Simulation summary

When wurtzite CdTe is calculated with PBEsol on HSE06 bands + spin-orbit coupling, the mean mobility of electrons over crystal directions at room temperature is 1284 cm²/(V s), the electron mobility (⊥ c, 300 K) is 1262 cm²/(V s), the μ_e along c at room temperature is 1330 cm²/(V s), the μ_p at room temperature (isotropic average) is 91.51 cm²/(V s), the μ_h in the basal plane at room temperature is 102.9 cm²/(V s) and the hole mobility along the c axis at room temperature is 68.72 cm²/(V s). Measurements on CdTe (F-43m) find an electron mobility of 1000 cm²/(V s) (298 K), an electron mobility of 1100 cm²/(V s) (maximum value) and a hole mobility of 100 cm²/(V s) (295 K). Measurements on CdTe (phase not stated) find a hole mobility of 100 cm²/(V s) (298 K, intrinsic, nominal value) and a hole mobility of 100 cm²/(V s) (300 K, pure material). Measurements on CdTe (zincblende, F-43m) find an electron mobility of 1050 cm²/(V s) (300 K, high purity).
We ran PBEsol on HSE06 bands + spin-orbit coupling on HfSiC2 in P3m1 (+1.6% biaxial strain in the (0001) plane) and found that its mean mobility of electrons over crystal directions at room temperature is 504.8 cm²/(V s), its average in-plane electron mobility at room temperature (strain plane) is 702.9 cm²/(V s) and its μ_e,⊥(300 K) along the strain-plane normal is 108.8 cm²/(V s).
We ran PBEsol on HSE06 bands + spin-orbit coupling on KS2Y in R-3m (under biaxial strain of +0.75% in the (0001) plane) and found that its mean mobility of electrons over crystal directions at room temperature is 33.77 cm²/(V s), its average in-plane electron mobility at room temperature (strain plane) is 36.94 cm²/(V s) and its μ_e,⊥(300 K) along the strain-plane normal is 27.41 cm²/(V s).
We ran PBEsol on HSE06 bands + spin-orbit coupling on alpha-alane (AlH3) (under biaxial strain of +0.75% in the (0001) plane) and found that its mean mobility of electrons over crystal directions at room temperature is 672.9 cm²/(V s), its average in-plane electron mobility at room temperature (strain plane) is 483.3 cm²/(V s) and its μ_e,⊥(300 K) along the strain-plane normal is 1052 cm²/(V s).
When AlAs (+1.5% [001] uniaxial strain) is calculated with PBEsol on HSE06 bands + spin-orbit coupling, the mean mobility of electrons over crystal directions at room temperature is 485.3 cm²/(V s), the μ_e along the stress axis at room temperature is 619.4 cm²/(V s), the average μ_e perpendicular to the stress direction at room temperature is 418.2 cm²/(V s), the μ_p at room temperature (isotropic average) is 235.9 cm²/(V s), the longitudinal hole mobility μ_h (along the stress, T = 300 K) is 188.5 cm²/(V s) and the average hole mobility perpendicular to the stress at room temperature is 259.6 cm²/(V s). When unstrained AlAs (F-43m) is measured, the electron mobility is 280 cm²/(V s) (300 K, Hall mobility, highest experimental value). When unstrained AlAs (zincblende, F-43m) is measured, the hole mobility is 105 cm²/(V s).
We ran PBEsol on HSE06 bands + spin-orbit coupling on AlN (under biaxial strain of -1% in the (0001) plane) and found that its mean mobility of electrons over crystal directions at room temperature is 814.3 cm²/(V s), its average in-plane electron mobility at room temperature (strain plane) is 914.3 cm²/(V s), its μ_e,⊥(300 K) along the strain-plane normal is 614.2 cm²/(V s), its μ_p at room temperature (isotropic average) is 48.42 cm²/(V s), its mean in-plane hole mobility at room temperature (plane of strain) is 19.46 cm²/(V s) and its p-type carrier mobility at room temperature, perpendicular to the plane of applied strain is 106.3 cm²/(V s). When unstrained AlN (P63mc) is measured, the electron mobility is 426 cm²/(V s). When unstrained AlN (wurtzite, P63mc) is measured, the hole mobility is 14 cm²/(V s) (highest value).
We ran PBEsol on HSE06 bands + spin-orbit coupling on CdSe2Zn in P-4m2 and found that its mean mobility of electrons over crystal directions at room temperature is 745.9 cm²/(V s), its electron mobility (⊥ c, 300 K) is 754.2 cm²/(V s), its μ_e along c at room temperature is 729.4 cm²/(V s), its μ_p at room temperature (isotropic average) is 69.58 cm²/(V s), its μ_h in the basal plane at room temperature is 77.65 cm²/(V s) and its hole mobility along the c axis at room temperature is 53.42 cm²/(V s).
When w-BN is calculated with PBEsol on HSE06 bands + spin-orbit coupling, the mean mobility of electrons over crystal directions at room temperature is 2493 cm²/(V s), the electron mobility (⊥ c, 300 K) is 2272 cm²/(V s), the μ_e along c at room temperature is 2935 cm²/(V s), the μ_p at room temperature (isotropic average) is 486.7 cm²/(V s), the μ_h in the basal plane at room temperature is 548.9 cm²/(V s) and the hole mobility along the c axis at room temperature is 362.5 cm²/(V s). As measured, BN (cubic, F-43m) has an electron mobility of 200 cm²/(V s) (300 K), a hole mobility of 500 cm²/(V s) (300 K) and a hole mobility of 500 cm²/(V s) (5e+18 carriers per cm³, Hall mobility, p-type). As measured, BN (zincblende, F-43m) has an electron mobility of 200 cm²/(V s) (n-type, highest achieved, donor density 6e16 cm-3).
We ran PBEsol on HSE06 bands + spin-orbit coupling on MgO2Zn in P3m1 and found that its mean mobility of electrons over crystal directions at room temperature is 182.6 cm²/(V s), its electron mobility (⊥ c, 300 K) is 205.4 cm²/(V s), its μ_e along c at room temperature is 136.8 cm²/(V s), its average in-plane electron mobility at room temperature (strain plane) is 205.4 cm²/(V s) and its μ_e,⊥(300 K) along the strain-plane normal is 136.8 cm²/(V s).
When GaInN2 in P3m1 (under biaxial strain of +2.4% in the (0001) plane) is calculated with PBEsol on HSE06 bands + spin-orbit coupling, the mean mobility of electrons over crystal directions at room temperature is 1751 cm²/(V s), the average in-plane electron mobility at room temperature (strain plane) is 1737 cm²/(V s), the μ_e,⊥(300 K) along the strain-plane normal is 1778 cm²/(V s), the μ_p at room temperature (isotropic average) is 41.16 cm²/(V s), the mean in-plane hole mobility at room temperature (plane of strain) is 46.77 cm²/(V s) and the p-type carrier mobility at room temperature, perpendicular to the plane of applied strain is 29.96 cm²/(V s).
We ran PBEsol on HSE06 bands + spin-orbit coupling on rhombohedral Al4C3 (under biaxial strain of +0.5% in the (0001) plane) and found that its mean mobility of electrons over crystal directions at room temperature is 213.9 cm²/(V s), its average in-plane electron mobility at room temperature (strain plane) is 274.6 cm²/(V s), its μ_e,⊥(300 K) along the strain-plane normal is 92.45 cm²/(V s), its μ_p at room temperature (isotropic average) is 22.23 cm²/(V s), its mean in-plane hole mobility at room temperature (plane of strain) is 27.67 cm²/(V s) and its p-type carrier mobility at room temperature, perpendicular to the plane of applied strain is 11.35 cm²/(V s).
When Mg2Si in Fm-3m (-1.5% [110] uniaxial strain) is calculated with PBEsol on HSE06 bands + spin-orbit coupling, the mean mobility of electrons over crystal directions at room temperature is 528.2 cm²/(V s), the μ_e along the stress axis at room temperature is 439.3 cm²/(V s), the average μ_e perpendicular to the stress direction at room temperature is 572.7 cm²/(V s), the μ_p at room temperature (isotropic average) is 242.0 cm²/(V s) and the longitudinal hole mobility μ_h (along the stress, T = 300 K) is 485.7 cm²/(V s). In the lab, unstrained Mg2Si (Fm-3m) shows an electron mobility of 405 cm²/(V s) (300 K). In the lab, unstrained Mg2Si (antifluorite, Fm-3m) shows a hole mobility of 70 cm²/(V s) (298 K).
We ran PBEsol on HSE06 bands + spin-orbit coupling on GeN2Zn in R-3m (under biaxial strain of -0.5% in the (0001) plane) and found that its mean mobility of electrons over crystal directions at room temperature is 227.9 cm²/(V s), its average in-plane electron mobility at room temperature (strain plane) is 241.8 cm²/(V s), its μ_e,⊥(300 K) along the strain-plane normal is 200.1 cm²/(V s), its μ_p at room temperature (isotropic average) is 66.78 cm²/(V s), its mean in-plane hole mobility at room temperature (plane of strain) is 53.09 cm²/(V s) and its p-type carrier mobility at room temperature, perpendicular to the plane of applied strain is 94.18 cm²/(V s). Experimentally, GeN2Zn (phase not stated) has an electron mobility of 17 cm²/(V s) (highest obtained, unintentionally n-type, defective film on sapphire).
We ran PBEsol on HSE06 bands + spin-orbit coupling on cubic AsB in F-43m and found that its mean mobility of electrons over crystal directions at room temperature is 1358 cm²/(V s) and its μ_p at room temperature (isotropic average) is 2146 cm²/(V s).
We ran PBEsol on HSE06 bands + spin-orbit coupling on Al2GaN4Sc in R-3m and found that its mean mobility of electrons over crystal directions at room temperature is 203.2 cm²/(V s), its electron mobility (⊥ c, 300 K) is 219.1 cm²/(V s), its μ_e along c at room temperature is 171.4 cm²/(V s), its μ_p at room temperature (isotropic average) is 100.6 cm²/(V s), its μ_h in the basal plane at room temperature is 34.06 cm²/(V s) and its hole mobility along the c axis at room temperature is 233.7 cm²/(V s).
We ran PBEsol on HSE06 bands + spin-orbit coupling on GeMgN2 in P3m1 and found that its mean mobility of electrons over crystal directions at room temperature is 579.0 cm²/(V s), its electron mobility (⊥ c, 300 K) is 628.9 cm²/(V s), its μ_e along c at room temperature is 479.3 cm²/(V s), its average in-plane electron mobility at room temperature (strain plane) is 628.9 cm²/(V s) and its μ_e,⊥(300 K) along the strain-plane normal is 479.3 cm²/(V s).